| crystal | space group | system | functional | result | measured |
|---|---|---|---|---|---|
| Ir2CoNi | C2/m | - | SevenNet-l3i5 (machine-learned potential) | lowest zone-center optical phonon frequency (negative if imaginary) 84.18 1/cm | - |
| zinc silicon nitride (ZnSiN2) | No. 160 | - | PET-MAD-S 1.6 (machine-learned potential) | lowest zone-center optical phonon frequency (negative if imaginary) 181.4 1/cm | - |
| Pb2HgSn3Se6 | No. 12 | - | r²SCAN | lowest zone-center optical phonon frequency (negative if imaginary) -37.04 1/cm | - |
| VTiSiC3 | No. 156 | - | PET-OMAD-S (machine-learned potential) | lowest zone-center optical phonon frequency (negative if imaginary) 116.7 1/cm | - |
| HfAg2Au | No. 139 | using the TiAg2Au cell parameters | PBEsol | lowest zone-center optical phonon frequency (negative if imaginary) 120.6 1/cm | - |
| Au2CuSbSe4 | No. 121 | at p = 2 GPa | PBEsol | lowest zone-center optical phonon frequency (negative if imaginary) 17.92 1/cm | - |
| Ti3Ru2In3 | P-62m | - | PBEsol | lowest zone-center optical phonon frequency (negative if imaginary) 76.38 1/cm; phonon resistivity ρph perpendicular to c at T = 300 K 92.07 μΩ cm; phonon-induced electrical resistivity in the c direction at 300 K 50.49 μΩ cm; electron-phonon mass enhancement parameter λ 0.715; electronic mean free path ℓ at 300 K 2.578 nm | - |
| Li5CuO4 | No. 12 | - | PBEsol+U | lowest zone-center optical phonon frequency (negative if imaginary) 242.0 1/cm | - |
| MgZr2Ga | No. 123 | - | PBEsol | lowest zone-center optical phonon frequency (negative if imaginary) 146.6 1/cm; phonon resistivity ρph perpendicular to c at T = 300 K 22.68 μΩ cm; phonon-induced electrical resistivity in the c direction at 300 K 57.44 μΩ cm; electron-phonon mass enhancement parameter λ 0.520; electronic mean free path ℓ at 300 K 4.315 nm | - |
| Al3SbTe2 | Immm | - | PBEsol | lowest zone-center optical phonon frequency (negative if imaginary) 74.38 1/cm | - |
| Ga5PAs3Sb | No. 44 | - | PET-OMAD-S (machine-learned potential) | lowest zone-center optical phonon frequency (negative if imaginary) 51.38 1/cm | - |
| ZnCrF6 | No. 148 | - | PBEsol | lowest zone-center optical phonon frequency (negative if imaginary) 110.8 1/cm | - |
| α-tin monosulfide | No. 62 | at p = 1 GPa | PBEsol | lowest zone-center optical phonon frequency (negative if imaginary) 38.45 1/cm; direction-averaged lattice contribution to the thermal conductivity at 300 K 2.279 W m⁻¹ K⁻¹; isotropic average of the lattice thermal conductivity tensor at 300 K in the absence of isotopic disorder 2.319 W m⁻¹ K⁻¹ | SnS (Pnma) at ambient pressure: thermal conductivity = 1.23 W/(m K) (polycrystal, 295 K, less the electrons' part, laser flash) |
| ordered MoS0.25Te1.75 | No. 156 | - | r2SCAN+rVV10 | lowest zone-center optical phonon frequency (negative if imaginary) 16.00 1/cm | - |
| rutile germanium dioxide | - | strained +3% in shear between [001] and [100] | rigid-ion Morse (force field) | lowest zone-center optical phonon frequency (negative if imaginary) 213.0 1/cm | - |
| CaCuF6 | No. 148 | +0.8% (0001) biaxial strain | r²SCAN | lowest zone-center optical phonon frequency (negative if imaginary) -368.9 1/cm | - |